First-principles data

- Ba2ZnMoO6 (Fm-3m), (110) surface, ending in 2 O over Ba2ZnMoO2, from the bulk band edges: HSE06 surface electron affinity 3.4 eV
- CaInGaO4 (P4_122): a hybrid's calculation of manganese's light (HSE06 ΔSCF on r²SCAN+U's structure, scaled to measurement) Mn²⁺ emission energy 1.56 eV
- Cr2TiO5 (C2/c): HSE06 computed E_g^dir 3.24 eV
- BaLa2Ge2S8 (Cc): r²SCAN+rVV10 mean Bader basin volume V_Bader of Ba 27.2 Å³, mean Bader basin volume V_Bader of La 21.3 Å³, mean Bader basin volume V_Bader of Ge 12.2 Å³, mean Bader basin volume V_Bader of S 30.0 Å³